DFT results

r²SCAN+U gives Gd2PuO6 [Immm] a distance to the convex hull of 52 meV per atom and a theoretical density of 9.37 g/cm³.

r²SCAN+rVV10 gives Sc₂Te₃ (scandium telluride) [R-3, No. 148] (at 300 K) a Λ_median of heat-carrying phonons of 49 nm, a thermal-conductivity-weighted median phonon group velocity of 1.9 km s⁻¹ and a median heat-carrier lifetime of 25 ps.

r2SCAN meta-GGA gives Zn₂Ge₂P₃Sb [C2, No. 5] (remark: doubtful) an effective mass of electrons of 0.13 m₀.

r²SCAN+rVV10 with HSE06 band edges predicts that the tetragonal PbClF(001)/trigonal Te(10-10) heterojunction has a ΔE_v (PbClF relative to Te) of -3.25 eV and a ΔE_c (PbClF relative to Te) of 0.622 eV.

r2SCAN meta-GGA gives Y₂Al₂Ge₂C [I4/mmm, No. 139] a formation energy per atom of -0.6 eV atom⁻¹.

r2SCAN meta-GGA gives CuRhO₂ (copper rhodium oxide) [P6₃/mmc, No. 194] a theoretical density of 7.04 g/cm³, a signed distance to the hull of all other phases (positive above) of -36 meV per atom and a cohesion energy of 4.54 eV atom⁻¹.

Experimentally, C26H10N4 (P-1) at ambient pressure has a volume of 12.45 Å³/atom (100 K, diffraction). DFT-LDA gives C₂₆H₁₀N₄ [P-1, No. 2] (at 6 GPa) (remark: doubtful: the cell isn't fully relaxed) a volume of 8 Å³ per atom.

HSE06 hybrid DFT gives AlBr₃ (aluminum bromide) [C2/m, No. 12] a computed bandgap of 4.8 eV.

r²SCAN+U gives SrCa₇Mn₆Fe₂O₂₄ [Amm2, No. 38] a volume of 11 Å³ per atom.

r²SCAN with HSE06 band edges gives Pd₃Sn/ZnTe(110) (remark: this method failed its lab check) a Schottky barrier Φ_n of 1.33 eV and a Schottky barrier Φ_p of 0.63 eV.

B3LYP predicts that CaIn2Se4 [P-42m] has a computed E_g (direct) of 2.289 eV.

r2SCAN meta-GGA predicts that La₂MgNi₃As₄ (lanthanum magnesium nickel arsenide) [P-4m2, No. 115] has a volume of 18 Å³ per atom.

HSE06 hybrid DFT gives ordered In₀.₇₅Al₀.₂₅As [R3m, No. 160] a computed E_g (direct) of 0.78 eV, a computed fundamental gap including spin–orbit effects of 0.66 eV, a theoretical density of 5.16 g/cm³ and a signed distance to the hull of all other phases (positive above) of 21 meV per atom.

r2SCAN meta-GGA gives ordered Ta₀.₅Nb₂.₅Ru₂ [C2/m, No. 12] a bare Drude plasma energy of 4.06 eV, a minimum principal-axis bare plasma energy ħω_p,min of 3.63 eV, a lowest plasmon excitation energy of 10.71 eV, a fraction of incident sunlight absorbed by an opaque specimen of 36 %, a luminous transmittance of a 10 nm thick film of 10 % and a spectral extent of optical hyperbolicity of 0.00 eV.

r2SCAN meta-GGA predicts that NbRuAs (niobium ruthenium arsenide) [P-62m, No. 189] has a magnetic polarization J of 0.12 T and a spin polarization P at the Fermi energy of 57 %.

r²SCAN+U predicts that HfV₂O₆ (hafnium vanadium oxide) [C2/m, No. 12] has a spacing between the uppermost valence band and the next one of like spin of 0.01 eV.

In experiments on Ni2NbAl (Fm-3m), the Debye temperature is 280 K (calorimetric, low-temperature specific heat). r2SCAN meta-GGA predicts that Ni₂NbAl intermetallic [P6₃/mmc, No. 194] (remark: metallic, and in good metals electrons carry most of the heat) has a ratio of bulk modulus to shear modulus of 2.10, a P-wave velocity V_P of 6.60 km s⁻¹, a S-wave velocity V_S of 3.56 km s⁻¹, a Debye sound velocity v_D of 3.98 km s⁻¹, a Debye temperature of 498 K and a minimum lattice thermal conductivity κ_min of 1.4 W/m·K.

r2SCAN meta-GGA predicts that Sn₉As₆OSe₂ [Cm, No. 8] has a volume of 25 Å³ per atom.

r²SCANh gives CaZn₁₅S₁₆ (calcium zinc sulfide) [P3m1, No. 156] a net magnetization of 0.0 μB/atom.

r2SCAN meta-GGA predicts that CaPd₆In₅ intermetallic [Cmmm, No. 65] has an imaginary part of the dielectric constant due to interband transitions at 0.5 eV of 61, an imaginary part of the dielectric constant due to interband transitions at 0.75 eV of 48, an imaginary part of the dielectric constant due to interband transitions at 1 eV of 21, an imaginary part of the dielectric constant due to interband transitions at 1.25 eV of 10, an imaginary part of the dielectric constant due to interband transitions at 1.5 eV of 6.3 and an imaginary part of the dielectric constant due to interband transitions at 2 eV of 8.9.

r²SCAN+rVV10 gives LaYNi4Si4 [Cmmm] a computed bandgap of 0.0 eV.

PBEsol+SOC gives NbRu₃Co₂ intermetallic [P-6m2, No. 187] a net magnetization of 0.4 μB/atom.

r2SCAN meta-GGA predicts that LaAuZnAl2 [I-4m2] has a reflectivity (450 nm) of 57 %, a reflectivity (550 nm) of 55 %, a reflectivity (633 nm) of 51 % and a reflectivity (650 nm) of 49 %.

r2SCAN meta-GGA gives ordered HgS₀.₄Se₀.₆ [I-4m2, No. 119] a lowest ω_opt(Γ) (< 0 if imaginary) of 13.33 cm⁻¹.